Calculated properties

| formula | symmetry | system | experiment | method | cell volume per atom [Å^3/atom] |
|---|---|---|---|---|---|
| Zr2Be2SiB | Pmmm, No. 47 | no spin | - | DFT-r2SCAN | 13.2 |
| LuLi | Pm-3m, No. 221 | - | - | PET-MAD-S 1.6 (machine-learned potential) | 22.4 |
| Ba2BiSbAs | Imm2, No. 44 | - | - | DFT-r2SCAN | 34.7 |
| Cs2SnI4Br2 | I4/mmm | - | - | r2SCAN+rVV10 | 40.8 |
| Ni2BeH | I-4m2, No. 119 | - | - | DFT-r2SCAN | 7.7 |
| Ru2RhNi | P3m1, No. 156 | - | - | DFT-r2SCAN | 12.9 |
| zinc-blende CdSe | F-43m | - | CdSe (P63mc): volume 28.05 Å³/atom (diffraction) | PW91 | 29.5 |
| Pt2CdGa | P4/mmm, No. 123 | - | - | DFT-r2SCAN | 15.9 |
| AgVCl6 | R-3 | - | - | r2SCAN+rVV10 | 21.9 |
| NaLi5Sn2 | R3m, No. 160 | - | - | DFT-PBEsol | 19.0 |
| KB5C | P4/nmm | - | - | DFT-PBE | 10.1 |
| TiCu2Al | Fm-3m | - | volume 13.66 Å³/atom (diffraction) | DFT-r2SCAN | 13.4 |
| rock-salt zirconium nitride | Fm-3m, No. 225 | +0.5% uniaxial strain along [110] | unstrained ZrN (Fm-3m): volume 11.99 Å³/atom (diffraction) | vdW-DF2 | 13.0 |
| CsZnAs | Imma, No. 74 | - | - | DFT-r2SCAN | 34.6 |
| antiperovskite K3OBr | - | - | - | vdW-DF-cx | 27.9 |
| CdAlF5 | Immm, No. 71 | - | - | r2SCAN+rVV10 | 12.9 |